First-principles data

compound & space group & system & theory & remark & result & experiment \\
\hline
BaHgBr$_4$ & I4$_1$/a & - & HSE & - & calculated energy band gap 3.49 eV & - \\
Sr$_2$YPd$_9$ & R$\bar{3}$m & - & r²SCAN & - & EFG V$_{zz}$ (Sr) 0.04 ×10²¹ V/m²; EFG V$_{zz}$ (Y) 9.06 ×10²¹ V/m²; EFG asymmetry (Y) 0.00 & - \\
Fe$_3$O$_2$(BO$_3$) ludwigite & Pbam & - & r2SCAN+U & - & maximum integrated spin magnetization within an atomic sphere 3.97 μ_B; energy change from the most favourable altermagnetic order to the most favourable competing order -12 meV per magnetic atom & Fe3O2(BO3) (low-temperature charge-ordered ludwigite, doubled c, Pnma): ordered moment 2.74 μB (for Fe, 10 K, neutron powder diffraction) \\
LaErTe$_3$ & Cmcm & - & r2SCAN+rVV10 & - & mean atomic volume 33.0 Å3/atom & - \\
SrIn$_2$Se$_4$ & Fddd & In$_{\mathrm{Se}}$, site multiplicity 32, Wyckoff letter h, frac. coords 0.02 0.25 0.59 & DD-RSH-CAM & further charges may be stable & (+3/+1) defect level above the top of the valence band 1.06 eV; (+3/+1) defect level below the bottom of the conduction band 1.96 eV; (+1/0) defect level above the top of the valence band 2.25 eV; (+1/0) defect level below the bottom of the conduction band 0.77 eV; (0/-1) defect level above the top of the valence band 2.48 eV; (0/-1) defect level below the bottom of the conduction band 0.54 eV & - \\
InGa2Te2Se & Cm & +1.5% biaxial strain in the (001) plane & rVV10 & - & frequency of the lowest Γ-point optical mode (negative values denote imaginary frequencies) 32.48 cm-1 & - \\
Rb$_4$As$_3$ & Cmcm & - & r2SCAN+rVV10 & - & enthalpy of formation -0.55 eV atom⁻¹ & - \\
bct Fe$_3$B & - & - & r²SCAN & - & density 7.50 g/cm³; decomposition energy (negative if stable) 38 meV/atom; cohesive energy 5.19 eV atom⁻¹; total DOS at the Fermi energy 0.50 per eV per atom & density 7.3 g/cm³ (tetragonal, theoretical density) \\
V3Cu & Cmmm & (100) surface, 9.2 Å film & r²SCAN & - & work function Φ 3.80 eV & - \\
KSrPmCl$_6$ & P$\bar{3}$1c & - & r2SCAN+rVV10 & - & Bader volume averaged over K sites 22.0 Å³; Bader volume averaged over Sr sites 19.0 Å³; Bader volume averaged over Pm sites 17.9 Å³; Bader volume averaged over Cl sites 37.7 Å³ & - \\
Rb$_2$KTlBr$_4$ & P2/m & - & r2SCAN+rVV10 shifted to the HSE06 gap & - & direct optical absorption onset E$_{onset}$ at 1 μm⁻¹ 4.70 eV; calculated excess of the optical onset over the energy gap 0.08 eV; direct optical absorption onset E$_{onset}$ at 10 μm⁻¹ 5.22 eV; direct contribution to the absorption coefficient at 589 nm 0.00 per μm; ideal PCE at 0.5 μm absorber thickness (direct transitions only) 0.0 % & - \\
TlCu$_2$MnCl$_8$ & P$\bar{1}$ & - & r2SCAN+U+rVV10 & - & convex hull distance ΔE$_{hull}$ 79 meV/atom; density 3.87 g/cm³; heat of formation with spin-orbit effects included -0.925 eV atom⁻¹ & - \\
I4/mmm In(101) on P-4m2 AlInP2(100) [zincblende (110)] & - & - & r2SCAN+rVV10 & this method failed a lab check: work of separation & work of separation 0.904 J/m² & - \\
Sc$_6$AuIn$_5$ & Cmmm & - & r²SCAN & - & convex hull distance ΔE$_{hull}$ 33 meV/atom; cohesive energy 3.88 eV atom⁻¹; density 6.64 g/cm³; heat of formation with spin-orbit effects included -0.588 eV atom⁻¹ & - \\
BaMg$_2$P$_2$(10$\bar{1}$1)/hexagonal CdS(10$\bar{1}$0) & - & - & r2SCAN+rVV10 & - & work of separation 0.760 J/m²; shortest interatomic distance across the interface 2.54 Å; dipole-induced potential shift at the interface -1.73 eV & - \\
SrY$_2$Zn$_6$ & P6/mmm & - & r²SCAN & - & G 25.3 GPa; Young modulus 66.5 GPa; Poisson's ratio σ 0.31; density 5.72 g/cm³; bulk modulus 55.5 GPa; universal elastic anisotropy (A$_U$) 0.69 & - \\
Lu$_3$Hf$_2$N$_5$ (001) surface & I4/mmm & slab: large & r²SCAN & - & adsorption energy E$_{ads}$ of H at the r2SCAN level -0.32 eV & - \\
RaHf(BO3)2 & R-3c & - & r²SCAN & - & enthalpy of formation -3.19 eV atom⁻¹ & - \\
BaS$_3$ & P$\bar{4}$2$_1$m & Br$_{\mathrm{S}}$, 4e Wyckoff site, (x, y, z) = (0.18, 0.68, 0.48) & r2SCAN+rVV10 with HSE06 band edges & - & (0/-1) defect level above the top of the valence band 1.29 eV; (0/-1) defect level below the bottom of the conduction band 1.18 eV & - \\
K$_2$HgI$_3$Br & Ama2 & - & r2SCAN+rVV10 & - & convex hull distance ΔE$_{hull}$ 4 meV/atom; cohesive energy 2.39 eV atom⁻¹; density 4.44 g/cm³; heat of formation with spin-orbit effects included -1.184 eV atom⁻¹ & - \\
HgPb$_2$Cl$_4$ & C2/m & - & MACE-MPA-0 (machine-learned potential) & doubtful: it relaxed to a cell whose proportions differ from the given one's by over 8% & enthalpy of formation -1.09 eV atom⁻¹ & - \\
Ca2BN2F & Pnma & at 600 K & r²SCAN & - & 3rd-order/2nd-order force ratio in percent for thermal displacements with classical statistics 24; four-phonon scattering as a percentage of all scattering of heat-carrying phonons 21; wave-like tunneling share of κ$_L$ in percent 26 & - \\
HfCuGa2 & P4/mmm & - & r²SCAN & - & wavelength of the reflectance dip 660 nm; reflectivity at the dip 48 % & - \\
Mn3Co4Pb & P4/mmm & - & GGA-PBEsol & - & mean atomic volume 12.4 Å3/atom & - \\